TaVSi2Sb2 (P4mm) | PBEsol+DMFT | Sommerfeld constant: 4.422 mJ/(mol K²)
B2 NiAl (Pm-3m) | PBEsol+DMFT | Sommerfeld constant: 1.992 mJ/(mol K²)
hexagonal niobium diboride (NbB2), +2.25% shear strain between [1-100] and [11-20] | PBEsol+DMFT | Sommerfeld constant: 2.577 mJ/(mol K²); vs lab value: NbB2 (P6/mmm): Sommerfeld coefficient 2.22 mJ/(mol K²) (roughly, below 10 K, by relaxation calorimetry, on a polycrystal)
Co6Zn2C (P4/mmm) | PBEsol+DMFT | Sommerfeld constant: 84.024 mJ/(mol K²)
Co2Pt3Cu (P4/mmm) | PBEsol+DMFT | Sommerfeld constant: 87.84 mJ/(mol K²)
HfPdCo (I4mm) | PBEsol+DMFT | Sommerfeld constant: 43.77 mJ/(mol K²)
TiAg2 (P6/mmm) | PBEsol+DMFT | Sommerfeld constant: 7.470 mJ/(mol K²)
Ni3In2Ge (P6/mmm) | PBEsol+DMFT | Sommerfeld constant: 11.142 mJ/(mol K²)